CV2 in P-3m1 (-1.2% uniaxial strain along [11-20]) was studied in rVV10, where its density of states within about 0.2 eV of the Fermi level equals 0.504 states/eV per atom, its energy relative to the unstrained cell equals 1.850 meV/atom and its uniaxial stress, positive in tension equals -4.265 GPa.
In the lab, Cu2PbO2 (C2/c) shows a band gap of 1.7 eV (powder, optical measurement). Within DFT-r2SCAN, Cu2PbO2 in C2/c is found to have a calculated smallest direct gap of 0.990 eV.
ScAg3In in Cmcm was studied in DFT-r2SCAN, where its quadrupole coupling size (In) equals 19.7 MHz and its highest NQR line (In) equals 3.21 MHz.
Within DFT-HSE06, substitutional aluminum on the zinc site in ordered Cd0.75Zn0.25Te in P-43m is found to have a transition level above valence band (+1/0) of 1.70 eV and a transition level below conduction band (+1/0) of 0.01 eV.